Computed values

HfSiO₄ [P6₃mc, hexagonal] | GAM | lowest Γ-point phonon frequency excluding acoustic modes (imaginary reported as negative): 21.45 cm^-1
Sc₄Pd₂CuIn [R3̄m, rhombohedral] | MACE-MPA-0 (machine-learned potential) | lowest Γ-point phonon frequency excluding acoustic modes (imaginary reported as negative): -29.25 cm^-1
ramsdellite TiO2 [Pnma] | HISS | lowest Γ-point phonon frequency excluding acoustic modes (imaginary reported as negative): 47.74 cm^-1
AlSiTe [R-3m], +3% shear strain between [1-100] and [0001] | r²SCAN+rVV10 | lowest Γ-point phonon frequency excluding acoustic modes (imaginary reported as negative): 44.34 cm^-1 | average lattice thermal conductivity at room temperature: 21.01 W/m-K | lattice contribution to the thermal conductivity normal to the c axis at room temperature: 30.29 W/m-K | phonon thermal conductivity along the c-axis at room temperature: 2.455 W/m-K | mean phonon thermal conductivity κph at room temperature, excluding phonon-isotope scattering: 23.47 W/m-K
ScGaCO [P63mc] | MACE-MPA-0 (machine-learned potential) | lowest Γ-point phonon frequency excluding acoustic modes (imaginary reported as negative): 82.81 cm^-1
Ti₅Si [R32, rhombohedral] | DFT (PBEsol) | lowest Γ-point phonon frequency excluding acoustic modes (imaginary reported as negative): 143.3 cm^-1
CsK₂InCl₆ [R3, rhombohedral] | DFT-LDA | lowest Γ-point phonon frequency excluding acoustic modes (imaginary reported as negative): 42.04 cm^-1
Bi2Te3-type In₂Te₃, +4.5% uniaxial strain along [11-20] | optB88-vdW | lowest Γ-point phonon frequency excluding acoustic modes (imaginary reported as negative): -36.59 cm^-1
WTi₃Si₄ [Pmm2, orthorhombic] | DFT (PBEsol) | lowest Γ-point phonon frequency excluding acoustic modes (imaginary reported as negative): 120.4 cm^-1 | EPC constant λ: 0.420 | average distance an electron travels between collisions at room temperature: 6.082 nm
CsHF [C2/m, monoclinic] | PET-MAD-S 1.6 (machine-learned potential) | lowest Γ-point phonon frequency excluding acoustic modes (imaginary reported as negative): 38.92 cm^-1
SnZn₄S₅ [Imm2, orthorhombic] | DFT (PBEsol) | lowest Γ-point phonon frequency excluding acoustic modes (imaginary reported as negative): 22.34 cm^-1
BAl2Sb2As [P3m1] | DFT (PBEsol) | lowest Γ-point phonon frequency excluding acoustic modes (imaginary reported as negative): 31.29 cm^-1
SnO [Pmn2₁, orthorhombic], +1.2% shear strain between [100] and [001] | DFT-LDA | lowest Γ-point phonon frequency excluding acoustic modes (imaginary reported as negative): 100.1 cm^-1
IrRu₈ [I4/mmm, tetragonal] | SevenNet-l3i5 (machine-learned potential) | lowest Γ-point phonon frequency excluding acoustic modes (imaginary reported as negative): 66.13 cm^-1
MgAg₂Al₂ [C2/m, monoclinic], +1.2% biaxial strain in the (001) plane | HSE06 hybrid DFT | lowest Γ-point phonon frequency excluding acoustic modes (imaginary reported as negative): 66.90 cm^-1
TiTaMnNi [F4̄3m, cubic], +1% biaxial strain in the (001) plane | PET-MAD-S 1.6 (machine-learned potential) | lowest Γ-point phonon frequency excluding acoustic modes (imaginary reported as negative): 82.83 cm^-1
LaRhAs [P6₃/mmc, hexagonal] | r2SCAN meta-GGA | lowest Γ-point phonon frequency excluding acoustic modes (imaginary reported as negative): 45.30 cm^-1
VIrPd [P6₃/mmc, hexagonal] | SevenNet-0 (machine-learned potential) | lowest Γ-point phonon frequency excluding acoustic modes (imaginary reported as negative): -36.70 cm^-1
Tl₂LiCrH₆ [P3̄m1, trigonal] | MACE-MPA-0 (machine-learned potential) | lowest Γ-point phonon frequency excluding acoustic modes (imaginary reported as negative): -176.1 cm^-1
L21 NbRu₂Ga | r2SCAN meta-GGA | lowest Γ-point phonon frequency excluding acoustic modes (imaginary reported as negative): 193.6 cm^-1
GeSiO₃ [R3̄, rhombohedral] | DFT (PBEsol) | lowest Γ-point phonon frequency excluding acoustic modes (imaginary reported as negative): 150.6 cm^-1
AuGaSe₂ [P4̄m2, tetragonal], on the lattice of AgGaSe2 | DFT (PBEsol) | lowest Γ-point phonon frequency excluding acoustic modes (imaginary reported as negative): -30.00 cm^-1
NaO [P6̄m2, hexagonal] | DFT (PBEsol) | lowest Γ-point phonon frequency excluding acoustic modes (imaginary reported as negative): 155.8 cm^-1
2H-SnS2 [P-3m1] | rev-vdW-DF2 | lowest Γ-point phonon frequency excluding acoustic modes (imaginary reported as negative): 194.2 cm^-1 | average lattice thermal conductivity at room temperature: 9.310 W/m-K | lattice contribution to the thermal conductivity normal to the c axis at room temperature: 12.82 W/m-K | mean phonon thermal conductivity κph at room temperature, excluding phonon-isotope scattering: 9.493 W/m-K; vs observed: SnS2 (P-3m1): thermal conductivity 3.45 W/(m K) (nanostructure, 16 nm, in the basal plane, 295 K, microfabricated thermoelectric measurement platform)
Ba2ZrTiO6 [Fm-3m], +0.75% uniaxial strain along [111] | DFT (PBEsol) | lowest Γ-point phonon frequency excluding acoustic modes (imaginary reported as negative): 107.3 cm^-1 | average high-frequency dielectric constant: 5.674 | mean long-wavelength refractive index: 2.382 | birefringence Δn (ne − no): 0.006
RbCdInF6 [P312] | r²SCAN+D3(BJ)-ATM | lowest Γ-point phonon frequency excluding acoustic modes (imaginary reported as negative): 60.90 cm^-1 | average high-frequency dielectric constant: 2.008 | mean long-wavelength refractive index: 1.417 | birefringence Δn (ne − no): -0.058
CdHgS2 [I-42d], +1.5% biaxial strain in the (100) plane | r2SCAN meta-GGA | lowest Γ-point phonon frequency excluding acoustic modes (imaginary reported as negative): 28.31 cm^-1
Ga₂Se₂Te [R3m, rhombohedral], on the lattice of Sb2Se2Te | rVV10 | lowest Γ-point phonon frequency excluding acoustic modes (imaginary reported as negative): -125.0 cm^-1
MgPbZnSe₃ [P3m1, trigonal] | DFT (PBEsol) | lowest Γ-point phonon frequency excluding acoustic modes (imaginary reported as negative): 11.82 cm^-1 | average high-frequency dielectric constant: 7.286 | mean long-wavelength refractive index: 2.699
PdAgZn [I4mm, tetragonal] | HSE06 hybrid DFT (remark: doubtful: it relaxed to a cell whose proportions differ from the given one's by over 8%) | lowest Γ-point phonon frequency excluding acoustic modes (imaginary reported as negative): 114.1 cm^-1
Nb₈CuNi₃ [C2/m, monoclinic] | MACE-MPA-0 (machine-learned potential) | lowest Γ-point phonon frequency excluding acoustic modes (imaginary reported as negative): 72.68 cm^-1
CrIrTe [Cmcm, orthorhombic], +3.6% shear strain between [010] and [001] | r²SCAN+D3(BJ) | lowest Γ-point phonon frequency excluding acoustic modes (imaginary reported as negative): 79.54 cm^-1